{"compound": "fcc Ru", "method": "DFT-PBEsol", "mean linear thermal expansion coefficient at 300 K [10⁻⁶/K]": 7.580, "mean Grüneisen parameter at 300 K": 2.598, "heat capacity at constant pressure at 300 K [J/(mol K)]": 24.67, "entropy at 298.15 K [J/(mol K)]": 31.11, "experiment": "Ru (P63/mmc): standard entropy = 28.5 J/(mol K) (298.15 K, evaluated compilation); Ru (hcp, P63/mmc): linear thermal expansion coefficient = 6.4 10⁻⁶/K, heat capacity = 23.3 J/(mol K) (293 K)"}
{"compound": "NaPb2AcSe4", "space_group": "I4/mmm", "method": "r2SCAN+rVV10", "vibrational entropy (50 K) [J/(mol K)]": 76.0, "vibrational entropy (100 K) [J/(mol K)]": 174.4, "vibrational entropy (200 K) [J/(mol K)]": 300.0, "vibrational entropy (298 K) [J/(mol K)]": 377.6, "vibrational entropy (600 K) [J/(mol K)]": 515.2, "vibrational entropy (1000 K) [J/(mol K)]": 616.8}
{"compound": "Bi1 In1 O6 Sb1", "space_group": "P42nm, no. 102", "method": "DFT-r2SCAN", "energy above hull [meV/atom]": 70, "cohesive energy [eV/atom]": 4.15, "states at Fermi level [per eV per atom]": 0.24, "unenhanced Sommerfeld coefficient [mJ/(mol K²)]": 5.13, "density [g/cm³]": 7.54, "formation energy with spin-orbit coupling [eV/atom]": -1.395}
{"compound": "Bi5 O12 Y3", "space_group": "I-43m, no. 217", "method": "DFT-r2SCAN", "isochoric heat capacity (50 K) [J/(mol K)]": 102, "isochoric heat capacity (100 K) [J/(mol K)]": 212, "isochoric heat capacity (200 K) [J/(mol K)]": 346, "isochoric heat capacity (298 K) [J/(mol K)]": 412, "isochoric heat capacity (600 K) [J/(mol K)]": 472, "isochoric heat capacity (1000 K) [J/(mol K)]": 490}
{"compound": "Al1 Ca2 Rh3", "space_group": "R-3m, no. 166", "method": "PBEsol+DMFT", "electronic heat capacity coefficient γ [mJ/(mol K²)]": 6.660}
{"compound": "YNiGa3Ge", "space_group": "I4mm", "method": "DFT-r2SCAN", "energy above hull [meV/atom]": 24, "cohesive energy [eV/atom]": 4.06, "states at Fermi level [per eV per atom]": 0.36, "unenhanced Sommerfeld coefficient [mJ/(mol K²)]": 5.04, "density [g/cm³]": 6.86}
{"compound": "Cl4 I1 N1 Nd2 Sm2", "space_group": "C2/m, no. 12", "method": "r2SCAN+rVV10", "remark": "4f levels left out", "energy above hull [meV/atom]": 24, "states at Fermi level [per eV per atom]": 0.06, "unenhanced Sommerfeld coefficient [mJ/(mol K²)]": 1.5, "density [g/cm³]": 5.51, "formation energy with spin-orbit coupling [eV/atom]": -2.090}
{"compound": "Ga1 Pt1 V1", "space_group": "Cmcm, no. 63", "system": "-1.5% strain applied along the [010] axis", "method": "PBEsol+DMFT", "electronic heat capacity coefficient γ [mJ/(mol K²)]": 15.846}
{"compound": "LiCa2Pd3", "space_group": "R-3m", "method": "DFT-r2SCAN", "energy above hull [meV/atom]": 0.0, "cohesive energy [eV/atom]": 3.65, "states at Fermi level [per eV per atom]": 0.38, "unenhanced Sommerfeld coefficient [mJ/(mol K²)]": 5.34, "density [g/cm³]": 6.04}
{"compound": "F11 Nb2 Sn1", "space_group": "Ibam, no. 72", "method": "DFT-r2SCAN", "energy above hull [meV/atom]": 43, "cohesive energy [eV/atom]": 4.93, "states at Fermi level [per eV per atom]": 0.10, "unenhanced Sommerfeld coefficient [mJ/(mol K²)]": 3.5, "density [g/cm³]": 3.99, "formation energy with spin-orbit coupling [eV/atom]": -3.081}
{"compound": "β-NiAs2", "method": "PET-OMAD-S (machine-learned potential)", "lowest optical phonon at the zone centre (negative if imaginary) [cm⁻¹]": 112.2, "mean linear thermal expansion coefficient at 300 K [10⁻⁶/K]": 9.221, "mean Grüneisen parameter at 300 K": 1.387, "heat capacity at constant pressure at 300 K [J/(mol K)]": 70.11, "entropy at 298.15 K [J/(mol K)]": 89.61}
{"compound": "Ag1 Au2 Ga2 Y1", "space_group": "P-3m1, no. 164", "method": "DFT-r2SCAN", "energy above hull [meV/atom]": 23, "cohesive energy [eV/atom]": 3.79, "states at Fermi level [per eV per atom]": 0.44, "unenhanced Sommerfeld coefficient [mJ/(mol K²)]": 6.18, "density [g/cm³]": 10.6, "formation energy with spin-orbit coupling [eV/atom]": -0.551}